First-principles data

Within r2SCAN meta-GGA, La3Ir2 in R-3c, #167 is found to have an energy above hull of 16 meV/atom, a cohesive energy of 5.94 eV/atom, a states at Fermi level of 0.43 per eV per atom, an unenhanced Sommerfeld coefficient of 5.05 mJ/(mol K²), a density of 8.87 g/cm³ and a formation energy with spin-orbit coupling of -0.686 eV/atom.
Within r2SCAN meta-GGA, URhGe in Pnma, #62 is found to have an energy above hull of 0.0 meV/atom, a cohesive energy of 5.67 eV/atom, a states at Fermi level of 0.73 per eV per atom, an unenhanced Sommerfeld coefficient of 5.16 mJ/(mol K²), a density of 12.03 g/cm³ and a formation energy with spin-orbit coupling of -0.754 eV/atom. As measured, it has a Sommerfeld coefficient of 162.9 mJ/(mol K²).
Within r2SCAN+rVV10, amorphous germanium-silicon-tellurium-selenium (5 at.% Ge, 7 at.% Si, 61 at.% Te and 27 at.% Se) (remark: a learned potential made the glass) is found to have a vibrational entropy at 300 K of 5.63 k_B per atom and a zero-point energy of 22.7 meV/atom.
Within r2SCAN meta-GGA, Ba4Cu2Sc2O9 in Fmmm is found to have an isochoric heat capacity (50 K) of 87 J/(mol K), an isochoric heat capacity (100 K) of 197 J/(mol K), an isochoric heat capacity (200 K) of 309 J/(mol K), an isochoric heat capacity (298 K) of 359 J/(mol K), an isochoric heat capacity (600 K) of 405 J/(mol K) and an isochoric heat capacity (1000 K) of 416 J/(mol K).
Sc3NbAl8 in R3m was studied in r2SCAN meta-GGA, where its energy above hull equals 24 meV/atom, its cohesive energy equals 4.42 eV/atom, its states at Fermi level equals 0.40 per eV per atom, its unenhanced Sommerfeld coefficient equals 11.4 mJ/(mol K²) and its density equals 3.55 g/cm³.
Within PBEsol+DMFT, PtNi6Au in P4/mmm, #123 (ε_biax = -2.25% in the (001) plane) is found to have an electronic heat capacity coefficient γ of 95.12 mJ/(mol K²).
the TiPdAu2 (100) surface in Pmmn, #59 (4.7 Å thin film) was studied in PBEsol+DMFT, where its electronic heat capacity coefficient γ equals 7.556 mJ/(mol K²).
MnAmS3 in Pnma, #62 was studied in r2SCAN meta-GGA, where its energy above hull equals 9 meV/atom, its cohesive energy equals 4.33 eV/atom, its states at Fermi level equals 0.51 per eV per atom, its unenhanced Sommerfeld coefficient equals 6.00 mJ/(mol K²), its density equals 6.86 g/cm³ and its formation energy with spin-orbit coupling equals -1.472 eV/atom.
CaPt3O6 in Cmmm was studied in r2SCAN meta-GGA, where its vibrational entropy (50 K) equals 11 J/(mol K), its vibrational entropy (100 K) equals 43 J/(mol K), its vibrational entropy (200 K) equals 114 J/(mol K), its vibrational entropy (298 K) equals 178 J/(mol K), its vibrational entropy (600 K) equals 325 J/(mol K) and its vibrational entropy (1000 K) equals 445 J/(mol K).
La5Ag2Ga2 in Cmce, #64 was studied in r2SCAN meta-GGA, where its energy above hull equals 50 meV/atom, its cohesive energy equals 3.85 eV/atom, its states at Fermi level equals 1.16 per eV per atom, its unenhanced Sommerfeld coefficient equals 24.66 mJ/(mol K²) and its density equals 6.53 g/cm³.
a-ZTO (Sn:Zn = 74:26) was studied in r2SCAN+rVV10 (remark: a learned potential made the glass), where its vibrational entropy at 300 K equals 2.45 k_B per atom and its zero-point energy equals 66.5 meV/atom.
Within r2SCAN meta-GGA, Y2CuAu in Amm2, #38 is found to have an energy above hull of 6 meV/atom, a cohesive energy of 4.48 eV/atom, a states at Fermi level of 0.74 per eV per atom, an unenhanced Sommerfeld coefficient of 6.92 mJ/(mol K²), a density of 7.98 g/cm³ and a formation energy with spin-orbit coupling of -0.619 eV/atom.
Hf2ZrNiPd3As4 in Pm, #6 was studied in r2SCAN meta-GGA, where its energy above hull equals 18 meV/atom, its cohesive energy equals 5.11 eV/atom, its states at Fermi level equals 0.11 per eV per atom, its unenhanced Sommerfeld coefficient equals 2.9 mJ/(mol K²), its density equals 9.72 g/cm³ and its formation energy with spin-orbit coupling equals -0.848 eV/atom.
Within r2SCAN meta-GGA, V3S in I-42m, #121 is found to have an energy above hull of 43 meV/atom, a cohesive energy of 4.86 eV/atom, a states at Fermi level of 0.76 per eV per atom, an unenhanced Sommerfeld coefficient of 7.16 mJ/(mol K²) and a density of 6.15 g/cm³.
ScNbSb in I4/mmm, #139 was studied in r2SCAN meta-GGA, where its energy above hull equals 34 meV/atom, its cohesive energy equals 5.05 eV/atom, its states at Fermi level equals 0.59 per eV per atom, its unenhanced Sommerfeld coefficient equals 4.20 mJ/(mol K²), its density equals 6.78 g/cm³ and its formation energy with spin-orbit coupling equals -0.712 eV/atom.
Within PBEsol+DMFT, TaV2Ge2 in P4/mbm, #127 (under uniaxial strain of +1% in the [100] direction) is found to have an electronic heat capacity coefficient γ of 11.840 mJ/(mol K²).
Within PBEsol+DMFT, Ti3Ag3Au in Cmmm, #65 (ε_biax = -2.4% in the (010) plane) is found to have an electronic heat capacity coefficient γ of 19.026 mJ/(mol K²).
Fe2P-type Mn2P was studied in r2SCAN meta-GGA, where its vibrational entropy (50 K) equals 3.0 J/(mol K), its vibrational entropy (100 K) equals 17.1 J/(mol K), its vibrational entropy (200 K) equals 49.2 J/(mol K), its vibrational entropy (298 K) equals 74.1 J/(mol K), its vibrational entropy (600 K) equals 123.3 J/(mol K) and its vibrational entropy (1000 K) equals 160.8 J/(mol K). When it is measured, the standard entropy is 91.02 J/(mol K) (298.15 K, adiabatic calorimetry).
Sr2Rh4NiP3 in P-4m2 (+1% biaxial strain in the (100) plane) was studied in PBEsol+DMFT, where its electronic heat capacity coefficient γ equals 26.11 mJ/(mol K²).
Within r2SCAN meta-GGA, Rb2CaP2O6 in R-3m, #166 is found to have an isochoric heat capacity (50 K) of 54 J/(mol K), an isochoric heat capacity (100 K) of 111 J/(mol K), an isochoric heat capacity (200 K) of 170 J/(mol K), an isochoric heat capacity (298 K) of 201 J/(mol K), an isochoric heat capacity (600 K) of 245 J/(mol K) and an isochoric heat capacity (1000 K) of 263 J/(mol K).
Ag2BeSnS4 in I-42m, #121 was studied in r2SCAN meta-GGA, where its vibrational entropy (50 K) equals 48.8 J/(mol K), its vibrational entropy (100 K) equals 105.6 J/(mol K), its vibrational entropy (200 K) equals 197.6 J/(mol K), its vibrational entropy (298 K) equals 264.0 J/(mol K), its vibrational entropy (600 K) equals 395.2 J/(mol K) and its vibrational entropy (1000 K) equals 495.2 J/(mol K).
TlZnF6 in R-3, #148 was studied in r2SCAN meta-GGA, where its energy above hull equals 79 meV/atom, its cohesive energy equals 3.01 eV/atom, its states at Fermi level equals 0.35 per eV per atom, its unenhanced Sommerfeld coefficient equals 6.56 mJ/(mol K²), its density equals 5.79 g/cm³ and its formation energy with spin-orbit coupling equals -1.887 eV/atom.
Sr3ScZr2As6 in C2/m was studied in r2SCAN+rVV10, where its energy above hull equals 32 meV/atom, its cohesive energy equals 4.75 eV/atom, its states at Fermi level equals 0.23 per eV per atom, its unenhanced Sommerfeld coefficient equals 6.6 mJ/(mol K²) and its density equals 5.23 g/cm³.
Within r2SCAN meta-GGA, tetragonal Sr2MgMoO6 is found to have a vibrational entropy (50 K) of 16 J/(mol K), a vibrational entropy (100 K) of 59 J/(mol K), a vibrational entropy (200 K) of 145 J/(mol K), a vibrational entropy (298 K) of 216 J/(mol K), a vibrational entropy (600 K) of 368 J/(mol K) and a vibrational entropy (1000 K) of 490 J/(mol K).